[PET-OMat-S (machine-learned potential)] trigonal AlGa₂AsSb₂ [No. 156], +2.25% strain applied along the [0001] axis (remark: without LO-TO splitting): highest zone-center phonon frequency = 308 cm-1
[r2SCAN meta-GGA] orthorhombic InSc₂N₃ [No. 71], (010) biaxial strain, ε = +0.8% (remark: without LO-TO splitting): highest zone-center phonon frequency = 542 cm-1
[r2SCAN meta-GGA] monoclinic AlB₃P₃As [No. 6] (remark: without LO-TO splitting): highest zone-center phonon frequency = 762 cm-1
[SevenNet-0 (machine-learned potential)] Mn3FeAl4 [P4/mmm] (remark: without LO-TO splitting): highest zone-center phonon frequency = 319 cm-1
[r2SCAN meta-GGA] hexagonal Al₂AuAgO₄ [No. 187] (remark: without LO-TO splitting): highest zone-center phonon frequency = 802 cm-1
[r2SCAN meta-GGA] kilchoanite (Ca₃Si₂O₇) (remark: without LO-TO splitting): highest zone-center phonon frequency = 1046 cm-1
[MACE-MPA-0 (machine-learned potential)] tetragonal Mo₂Ba₂NO₅ [No. 123] (remark: without LO-TO splitting): highest zone-center phonon frequency = 419 cm-1
[r2SCAN meta-GGA] rhombohedral GaBe₃CuO₅ [No. 160] (remark: without LO-TO splitting): highest zone-center phonon frequency = 1014 cm-1
[r2SCAN meta-GGA] monoclinic CaAgC₂O₆ [No. 15] (remark: has imaginary modes; without LO-TO splitting): highest zone-center phonon frequency = 1494 cm-1
[r2SCAN meta-GGA] Be2Cd3S3Se2 [R3m] (remark: without LO-TO splitting): highest zone-center phonon frequency = 614 cm-1
[HSE06 hybrid DFT] tetragonal LiNaTeO₄ [No. 82], uniaxial [110] strain of +2.4%, laterally clamped (remark: without LO-TO splitting): highest zone-center phonon frequency = 813 cm-1
[DFT (PBEsol)] rhombohedral PdCoGeSi₃ [No. 160] (remark: without LO-TO splitting): highest zone-center phonon frequency = 362 cm-1
[PET-OMat-S (machine-learned potential)] trigonal SnNbTiC [No. 164] (remark: without LO-TO splitting): highest zone-center phonon frequency = 616 cm-1
[DFT (PBEsol)] hexagonal InHf₄C₂Se [No. 187] (remark: without LO-TO splitting): highest zone-center phonon frequency = 603 cm-1
[DFT (PBEsol)] tetragonal AlCu₃Ir₄ [No. 139] (remark: without LO-TO splitting): highest zone-center phonon frequency = 338 cm-1
[HISS] tetragonal Al₄N₂PAs [No. 121] (remark: without LO-TO splitting): highest zone-center phonon frequency = 567 cm-1
[DFT (PBEsol)] Mn2OSe [I-42d] (remark: not the ground state; without LO-TO splitting): highest zone-center phonon frequency = 416 cm-1
[HSEsol] Co3NiFe4 [Im-3m] (remark: without LO-TO splitting): highest zone-center phonon frequency = 312 cm-1
[r2SCAN meta-GGA] orthorhombic V₂P [No. 62] (remark: without LO-TO splitting): highest zone-center phonon frequency = 508 cm-1
[PET-OMAD-S (machine-learned potential)] tetragonal SnGe₃Pb₆ [No. 119] (remark: without LO-TO splitting): highest zone-center phonon frequency = 175 cm-1
[PET-MAD-S 1.6 (machine-learned potential)] Hf2SnN [R-3m], on the lattice of Ti2SnN (remark: without LO-TO splitting): highest zone-center phonon frequency = 629 cm-1
[HSE06 hybrid DFT] monoclinic SbNO [No. 9], (001) biaxial strain, ε = -0.5% (remark: without LO-TO splitting): highest zone-center phonon frequency = 926 cm-1
[PET-OMAD-S (machine-learned potential)] KLuS2 [R-3m] (remark: without LO-TO splitting): highest zone-center phonon frequency = 245 cm-1; vs measured: highest zone-centre phonon = 287 cm⁻¹ (single crystal, 300 K, Raman)
[r2SCAN meta-GGA] CaTiTeO6 [P312] (remark: without LO-TO splitting): highest zone-center phonon frequency = 695 cm-1
[r2SCAN+rVV10] In3SbS6 [P21/m] (remark: has imaginary modes; without LO-TO splitting): highest zone-center phonon frequency = 359 cm-1
[MACE-MPA-0 (machine-learned potential)] monoclinic InZnCuSe₃ [No. 8] (remark: without LO-TO splitting): highest zone-center phonon frequency = 223 cm-1
[DFT (PBEsol)] delafossite GaCuO₂ (remark: without LO-TO splitting): highest zone-center phonon frequency = 705 cm-1; vs measured: highest zone-centre phonon = 729 cm⁻¹ (rhombohedral delafossite, Raman spectroscopy)
[r2SCAN meta-GGA] trigonal Y₃AsBi₂ [No. 164] (remark: without LO-TO splitting): highest zone-center phonon frequency = 186 cm-1
[B3LYP] orthorhombic Ti₇ScNaO₁₆ [No. 25] (remark: without LO-TO splitting): highest zone-center phonon frequency = 794 cm-1
[r2SCAN meta-GGA] orthorhombic Al₂YbS₄ [No. 66] (remark: without LO-TO splitting): highest zone-center phonon frequency = 522 cm-1
[SevenNet-0 (machine-learned potential)] orthorhombic Sc₃MgO [No. 65] (remark: without LO-TO splitting): highest zone-center phonon frequency = 554 cm-1
[HSE06 hybrid DFT] LiYSiO4 [P21/c] (remark: without LO-TO splitting): highest zone-center phonon frequency = 1009 cm-1